Calculated properties

Q: What does hybrid DFT (HSE06) give for Ruddlesden-Popper Ba4Zr3S10 (space group I4/mmm)?
A: The calculated lowest direct bandgap is 1.56 eV and the calculated fundamental gap including spin–orbit effects is 1.19 eV.

Task: estimate the r²SCAN+U result for Ca2TiTaO6 (space group P2_1/m).
Answer: magnetic moment 0.00 μB per atom

Task: estimate the r²SCAN+rVV10 result for non-crystalline Nb0.58La0.42O2.08 (remark: a learned potential made the glass).
Answer: material density 5.262 g/cc, elastic modulus 66.804 GPa, cation coordination number (mean) 6.411, average distance between bonded atoms 2.234 Å and ΔEf -3.267 eV per atom

Q: What does DFT (r2SCAN) give for BaMg2AgSi (space group I4mm)?
A: The plasma frequency ωp is 3.92 eV, the rms Fermi velocity ⟨v_F²⟩^(1/2) is 6.01 ×10⁵ m/s, the electrical resistivity times electron MFP is 19.7 ×10⁻¹⁶ Ω m², the smallest intraband plasma frequency is 3.71 eV, the largest intraband plasma frequency is 4.30 eV and the resistivity scaling figure of merit ρλ for the best axis is 19.3 ×10⁻¹⁶ Ω m².

Task: estimate the r²SCAN+rVV10 result for EuMg2Sb2 (space group P-3m1).
Answer: rate of change of the band gap with pressure -43.7 meV/GPa, calculated volumetric deformation potential of the energy gap 1.89 eV, calculated aV (lowest direct gap) 1.47 eV, logarithmic volume derivative of the magnetic moment 0.02 and incompressibility K 43.3 GPa

In experiments on SrTiO3 (Pm-3m), the density is 5.1 g/cm³.
Task: estimate the DFT (r2SCAN) result for SrTiO3 (space group P6_3/mmc).
Answer: E_hull 47 meV per atom, cohesive energy 6.41 eV per atom and D_calc 4.94 g/cc

Experiment gives RbLi2(IO3)3 (P21/c) a volume of 16.27 Å³/atom (diffraction).
Task: estimate the DFT (r2SCAN) result for RbLi2(IO3)3 (space group P2_1/c).
Answer: mean atomic volume 16.2 Å³/atom

Task: estimate the DFT (r2SCAN) result for the (213) face of La4Cu2O (space group I4/mmm).
Answer: surface energy γ 0.87 J m-2

Task: estimate the DFT (r2SCAN) result for Ti2FePtSb2 (space group I-42d).
Answer: titanium phonon band centre 233 cm-1, iron phonon band centre 240 cm-1, platinum phonon band centre 126 cm-1 and antimony phonon band centre 160 cm-1

Q: What does DFT (r2SCAN) give for SrTmNpO6 (space group P-31c)?
A: The mean atomic volume is 15.9 Å³/atom.

Q: What does DFT (r2SCAN) give for TiTa (space group P4/nmm)?
A: The Ti-site Vzz is 0.41 ×10²¹ V/m², the EFG asymmetry (Ti) is 0.19, the absolute value of the nuclear quadrupole coupling constant of titanium is 2.44 MHz, the highest nuclear quadrupole resonance frequency of titanium is 0.520 MHz, the Ta-site Vzz is -6.14 ×10²¹ V/m² and the EFG asymmetry (Ta) is 0.17.

Task: estimate the r²SCAN+rVV10 shifted to the HSE06 gap result for Ba2SnSbAs (space group P21/m).
Answer: real part of the refractive index at 589 nm with the electric field 47° off the a axis 3.63, refractive index along the b axis at 589 nm 3.90 and 589 nm refractive index for polarization 30° off the c-axis 4.00